DFT results

Calculations on HfSi (110) on a VNi3 (101) substrate with r2SCAN+rVV10 yield a work of separation of 4.54 J/m², a shortest distance across of 2.16 Å and a contact potential of -0.830 eV.
With r2SCANh, we obtain for Ca2MoO5 in C2 an electronic permittivity of 3.40, a lowest optical vibration at Γ of 166 cm⁻¹ and a highest vibration at Γ, with the longitudinal shift of 890 cm⁻¹.
Calculations on AgGaGeSe4 in I-4, No. 82 with GAM yield a hole mass (harmonic mean over directions) of 1.199 m_e.
Calculations on Ba2ZnSi2O7 in C2/c, No. 15 with HSE06+D3 yield a static dielectric constant of 8.8. Experimentally, it has a static permittivity of 7 (polycrystal, microwave measurement).
With HSE06, we obtain for CsDySiS4 in P212121, No. 19 (remark: 4f levels left out) a calculated band gap of 3.92 eV.
Calculations on Hf3AlN in Cmcm with r2SCAN yield a density of 11.52 g/cm³, an energy above competing phases of -35 meV/atom, a cohesive energy of 6.55 eV/atom and a states at Fermi level of 0.46 per eV per atom. In the lab, Hf3AlN (phase not stated) shows a density of 11.2 g/cm³ (ceramic).
Calculations on electrons in the conduction band of InSe3 in P1, No. 1 with r2SCAN + spin-orbit coupling (remark: The undoped crystal's own electrons and holes change the coefficient by 10 μV/K or more up to 10¹⁸ per cm³ at 900 K, and the second set's often at heavier doping and lower temperature too. Those values hang on the gap, and on giving electrons and holes the same relaxation time. r2SCAN usually makes a gap too narrow. HSE06 gives these bands a gap of 1.40 eV) yield a Seebeck coefficient at 600 K (doping 1e+18 per cm³) of -570 μV/K, a Seebeck coefficient at 600 K (doping 1e+19 per cm³) of -373 μV/K, a Seebeck coefficient at 600 K (doping 1e+20 per cm³) of -187 μV/K and a Seebeck coefficient at 600 K (doping 1e+21 per cm³) of -50 μV/K.
With r2SCAN with HSE06 band edges, we obtain for Hg vacancy in HgRh2Se4 in Fd-3m (remark: further charges may be stable) a unpaired electrons (charge -1) of 1 and a unpaired electrons (charge -2) of 0.00.
With r2SCAN, we obtain for Ti2NbIn in P4/mmm a states at the Fermi level per eV per atom of its element (Ti 3d) of 1.04, a states at the Fermi level per eV per atom of its element (Nb 4d) of 0.70, a states at the Fermi level per eV per atom of its element (In 5s) of 0.015 and a states at the Fermi level per eV per atom of its element (In 5p) of 0.39.
With SOGGA, we obtain for Ti4Co2Al3Ga3 in I4/mmm (remark: doubtful) a volume of 14.0 Å³ per atom.
With r2SCAN with HSE06 band edges, we obtain for La on Sr's site in Sr3Ga2P4 in C2/c (site 4e at 0 0.1 0.25) a unpaired electrons (charge +1) of 0.00 and a unpaired electrons (charge 0) of 1.
With r2SCAN+rVV10, we obtain for NbP (001) on a CrO2 (100) substrate a shortest distance across of 1.90 Å.
Calculations on Ca2Ir3Si in R-3m with HISS yield a lowest optical phonon at the zone centre (negative if imaginary) of 54.01 cm⁻¹.
Calculations on Ba5SrTi4O14 in Amm2, No. 38 with r2SCAN yield a longest distance from Ba to its first shell of neighbours of 2.864 Å.
Calculations on La2CuScSe5 in Cmc21, No. 36 with r2SCAN shifted to the HSE06 gap yield a refractive index at long wavelengths of 3.01, an electronic permittivity of 9.04, a refractive index at 589 nm of 3.12, a birefringence at long wavelengths of 0.044, a birefringence at 589 nm of 0.266 and an onset of direct absorption at 1 per μm of 1.30 eV.
Calculations on Ti3Mn2C in R32, No. 155 (double counting: fixed, bands: r2scan, kelvin: 600) with r2SCAN+DMFT at 600 K with a fixed double counting, paramagnetic yield a paramagnet's gap by DMFT of 0.0 eV, a mass enhancement by DMFT of 1.50, an electronic heat capacity coefficient γ by DMFT, per formula unit of 20.5 mJ/(mol K²), a lasting local moment by DMFT of 0.85 μB and an instantaneous local moment by DMFT of 2.35 μB.
Calculations on CaPtZnSi2 in I-4m2, No. 119 with r2SCAN yield a quadrupole coupling size (Zn) of 4.11 MHz and a highest NQR line (Zn) of 1.23 MHz.
With r2SCAN+rVV10, we obtain for Ba3Sc4O9 in R-3 a mean electron effective mass of 2.00 electron masses.
Calculations on Cu2HgSiSe4 in Pmn21 with r2SCAN shifted to the HSE06 gap yield a refractive index at long wavelengths of 2.96, an electronic permittivity of 8.78, a refractive index at 589 nm of 3.23, a birefringence at long wavelengths of 0.075, a birefringence at 589 nm of 0.028 and an onset of direct absorption at 1 per μm of 1.12 eV.
Calculations on Ti8C5 (01-12) on a Ru2B3 (10-10) substrate with r2SCAN+rVV10 yield a work of separation of 4.84 J/m², a shortest distance across of 1.48 Å and a contact potential of -1.28 eV.
Calculations on electrons in the conduction band of MgZnTeSe in R3m, No. 160 with r2SCAN + spin-orbit coupling yield a Seebeck coefficient at 600 K (doping 1e+18 per cm³) of -357 μV/K, a Seebeck coefficient at 600 K (doping 1e+19 per cm³) of -178 μV/K and a Seebeck coefficient at 600 K (doping 1e+20 per cm³) of -107 μV/K.
With r2SCAN, we obtain for ZnAl2SnAs4 in I-42m, No. 121 a net magnetic moment of 0.00 μB per atom.
With r2SCAN+rVV10 shifted to the HSE06 gap, we obtain for Li2Tl3Br5 in Immm an onset of direct absorption at 1 per μm of 3.33 eV, a calculated onset above band gap of 0.00 eV, an onset of direct absorption at 10 per μm of 4.15 eV, a direct absorption at 589 nm of 0.00 per μm and an efficiency of an ideal solar cell 0.5 μm thick by direct absorption of 2.0 %.
With r2SCAN+rVV10 shifted to the HSE06 gap, we obtain for AgIn5S8 in P-42m, No. 111 a calculated onset above band gap of 0.19 eV, an onset of direct absorption at 10 per μm of 3.37 eV, a direct absorption at 589 nm of 2.2 per μm and an efficiency of an ideal solar cell 0.5 μm thick by direct absorption of 21.3 %.